Computed values

When MnCrAsO6 in P42nm is calculated with r²SCAN+U and HSE06, the low-frequency dielectric constant is 14.5.
When Ca1 Pt1 Sn2 in Cmcm is calculated with DFT-r2SCAN, the mean Ca Bader volume is 14.4 Å3, the mean Pt Bader volume is 26.8 Å3 and the mean Sn Bader volume is 25.6 Å3.
When Pt1 S6 Te2 in C2/m is calculated with r²SCAN+rVV10, the average on-site force constant of Pt is 354 N/m, the average on-site force constant of Te is 147 N/m and the average on-site force constant of S is 123 N/m.
We ran PET-MAD-S 1.6 (machine-learned potential) on 3R-cuprous aluminate and found that its V/N is 9.9 A^3/atom. In experiments on it, the volume is 10.04 Å³/atom (diffraction).
We ran DFT-r2SCAN on an Au_Mg center in Co1 F5 Mg1 in C2/c (1 in 8) (remark: not the ground state; doubtful) and found that its calculated largest energy gap near the Fermi level is 0.492 eV and its calculated energy separation between the highest filled and lowest empty states is 0.492 eV.
We ran r²SCAN+rVV10 on Ca4As3 in Pbam and found that its number of electrons in occupied 4s states per As atom is 1.8, its VBM-referenced center of mass of the occupied As 4s partial DOS is -9.67 eV, its number of electrons in occupied 4p states per As atom is 4.8 and its VBM-referenced center of mass of the occupied As 4p partial DOS is -1.66 eV.
We ran DFT-r2SCAN on Ga1 Ni1 Zn1 in Pnma and found that its magnetization M is 0.00 μ_B/atom.
When Ag6 La1 Y2 in P6/mmm is calculated with DFT-r2SCAN, the optical dielectric constant (real part, 633 nm) is -11 and the dielectric loss factor ε″ at 633 nm wavelength is 9.3.
When Cs12O3Cl5 in P-62m is calculated with r²SCAN+rVV10, the number of electrons outside the atoms per formula unit is 0.33.
When the (0001) surface plane of molybdenum mononitride in P63/mmc (terminated by a half-occupied layer of N over Mo) is calculated with DFT-r2SCAN, the mean specific surface energy is 2.38 J/m^2 and the mean direction-averaged surface stress (tensile positive) is -0.3 N/m.
When an Al_Si center in Ca3In2Si3O12 garnet is calculated with r²SCAN with HSE06 band edges (remark: further charges may be stable), the number of unpaired electrons in the 0 charge state is 1 and the number of unpaired electrons in the -1 charge state is 0.00.
When strontium hydride iodide in P4/nmm is calculated with r²SCAN+rVV10, the average electron effective mass is 0.45 mₑ.
We ran DFT-r2SCAN on P2 Y1 Zr1 in R-3m and found that its position of the reflectivity dip is 730 nm and its reflectance R(λ_dip) is 29 %.
We ran SOGGA on Cu2AuAg6Sn3 in C2/m and found that its density of states N(E) averaged over approximately E_F ± 0.4 eV is 0.301 states/eV per atom.
When C21H16N2 in P-1 is calculated with DFT-HSE06, the calculated smallest direct gap is 4.23 eV and the calculated band gap including spin-orbit coupling is 4.15 eV.
When the B_Si–Cu_i center in low quartz (silicon dioxide) is calculated with DFT-r2SCAN, the (+/0) CTL above the VBM is 1.88 eV.